Simulation summary

| Compound | Space group | Method | Volume per atom [Å³/atom] | expt. |
|---|---|---|---|---|
| orthorhombic BaN2O2Si2 | Pbcn | r2SCAN | 13.3 | volume 13.27 Å³/atom (diffraction) |